Computed values

PrMgSi2 (I4_1/amd) was studied in DFT-r2SCAN, where its unscreened plasma energy of free electrons equals 3.12 eV, its least unscreened plasma energy over polarisations equals 2.00 eV, its lowest plasmon equals 14.73 eV, its sunlight absorbed by an opaque piece equals 45 %, its daylight through a 10 nm film equals 21 % and its width of hyperbolic range equals 0.00 eV.
Within r²SCAN+U, BiNi2FeO6 (R3) (at 300 K) is found to have a frequency below which heat is carried (50%) of 58 cm-1 and a frequency below which heat is carried (90%) of 115 cm-1.
CuAgBi (P-1) (no spin) was studied in r²SCAN+rVV10, where its formation energy equals 0.04 eV/atom.
Within DFT-r2SCAN, La2C2Bi (C2/c) is found to have a reflectance (450 nm) of 37 %, a reflectance (550 nm) of 37 %, a reflectance (633 nm) of 37 % and a reflectance (650 nm) of 37 %.
Within r²SCAN+U, Fe3InGaO6 (P1) is found to have a calculated least direct gap of 0.35 eV.
Within DFT-r2SCAN, LuInO3 (P6_3cm) is found to have a largest Pockels coefficient of 1.44 pm/V, a largest n3r of 12.8 pm/V and a largest n3r over the permittivity along the field of 1.04 pm/V.
Within DFT-r2SCAN, FeRh6Cu (P4/mmm) is found to have a colour CIELAB (L*) of 90, a colour CIELAB (a*) of 0.00, a colour CIELAB (b*) of 3 and a colour CIELAB (C*) of 3.
Within DFT-r2SCAN, La12ZrIn3 (P4/mmm) is found to have an electrons per atom (filled shells, In 5s) of 1.2, a band centre from the Fermi level (filled shells, In 5s) of -5.16 eV, an electrons per atom (filled shells, In 5p) of 2.1 and a band centre from the Fermi level (filled shells, In 5p) of -1.20 eV.
WMn2In (P4/mmm) was studied in MACE-MPA-0 (machine-learned potential), where its volume equals 15.4 Å³/atom.
Cu2ZnF8 (P4/mcc) was studied in r²SCAN shifted to the HSE06 gap, where its refractive index at long wavelengths equals 1.76, its electronic permittivity equals 3.11, its refractive index at 589 nm equals 1.83, its birefringence at long wavelengths equals 0.166, its birefringence at 589 nm equals 0.189 and its Abbe number equals 16.
Within DFT-HSE06, Pd6InBi (P4/mmm) is found to have a calculated band gap with spin-orbit coupling of 0.00 eV.
When TiB (Pnma) is measured, the formation enthalpy is -160 kJ/mol (298 K). TiB (Pnma) was studied in r²SCAN+D3, where its formation energy equals -0.92 eV/atom.
Cs3Na3As2 (R-3m) was studied in DFT-r2SCAN, where its lattice constant a equals 6.729 Å and its lattice constant c equals 24.97 Å.
Cd2Hg2Se3Te (R3m) was studied in PET-OMAD-S (machine-learned potential), where its lowest optical phonon at the zone centre (negative if imaginary) equals 17.98 cm⁻¹.
Hf4SiC2Sb (P-6m2) was studied in DFT-r2SCAN, where its resistivity times mean free path along worst axis equals 20.6 ×10⁻¹⁶ Ω m².
Within DFT-PBEsol, Zn3Y (Pm-3m) is found to have a lowest optical phonon at the zone centre (negative if imaginary) of 57.58 cm⁻¹.
Within DFT-r2SCAN, Sn(PO4)(OH) (P-1) is found to have an electron effective mass of 0.55 m_e.
NiCuZn2 (Cmmm) was studied in DFT-r2SCAN, where its resistivity times mean free path along worst axis equals 11.2 ×10⁻¹⁶ Ω m².
ZrTiGa2 (P4/mmm) was studied in DFT-r2SCAN, where its mean Bader charge (Zr) equals 1.00 e, its mean Bader charge (Ti) equals 0.96 e and its mean Bader charge (Ga) equals -0.98 e.
Within DFT-r2SCAN, SrPuV2O8 (I-4m2) is found to have a magnetisation of 0.27 T.
(NH4)2VO(P2O7) (P4bm) was studied in r²SCAN+U+rVV10, where its magnetic moment equals 0.00 μB/atom.
Within DFT-PBEsol, AgCuAl4 (R-3m) (remark: without LO-TO splitting) is found to have a highest zone-center phonon of 287 cm-1.
Mo vacancy in MgMoTeO6 (P21212) (in the growth that favours it most) was studied in r²SCAN+rVV10 with HSE06 band edges, where its formation energy with Fermi level in mid gap equals 4.79 eV.
Within r²SCAN+rVV10, C2H4CdIN5 (P2_1/c) is found to have an electrons per atom (filled shells, H 1s) of 0.5, a band centre from the valence band top (filled shells, H 1s) of -8.00 eV, an electrons per atom (filled shells, I 5p) of 5.6 and a band centre from the valence band top (filled shells, I 5p) of -1.14 eV.
Hg4ZnSe5 (R3m) was studied in PET-OMat-S (machine-learned potential), where its lowest optical phonon at the zone centre (negative if imaginary) equals 19.18 cm⁻¹.
an Y2Pd2Al(101) slab (P4/mbm) (11.7 Å film) was studied in r²SCAN+SOC, where its work function equals 3.16 eV.
As measured, unstrained BiInO3 (Pna21) has a volume of 13.99 Å³/atom (diffraction). perovskite bismuth indate (Pna2_1) (+0.8% uniaxial strain along [010]) was studied in PET-OMAD-S (machine-learned potential), where its volume equals 14.0 Å³/atom.
Within r²SCAN+rVV10 shifted to the HSE06 gap, ScPSe3S (P-1) is found to have a refractive index at 589 nm (at 19° from c) of 2.62, a refractive index at 589 nm (at 13° from b) of 2.91 and a refractive index at 589 nm (nearly perpendicular to the bc plane) of 3.07.
Within DFT-r2SCAN, Ca2Ag2F7 (C2/m) is found to have a magnetisation of 0.071 T and a spin polarisation at Fermi level of -100 %.
A S antisite on the In site in Bi4In2S9 (P-3c1) was studied in DFT-HSE06, where its transition level above valence band (+1/-1) equals 0.58 eV and its transition level below conduction band (+1/-1) equals 0.68 eV.
Within DFT-r2SCAN, beta-MoB (Cmcm) is found to have a resistivity rise at 300 K of 0.42 % per K, a resistivity at 77 K of 1.1 μΩ cm, a resistivity of 8nm wire along best of three axes at 300 K of 18 μΩ cm, a current weighted mean free path at 300 K of 6.5 nm, a Drude lifetime at 300 K of 8.2 fs and an electronic thermal conductivity by Wiedemann Franz at 300 K of 58 W/(m K).
SrLuCuSe2S (Cmcm) was studied in DFT-r2SCAN, where its electron mass (along a) equals 0.32 m_e, its electron mass (along b) equals 0.66 m_e and its electron mass (along c) equals 0.86 m_e.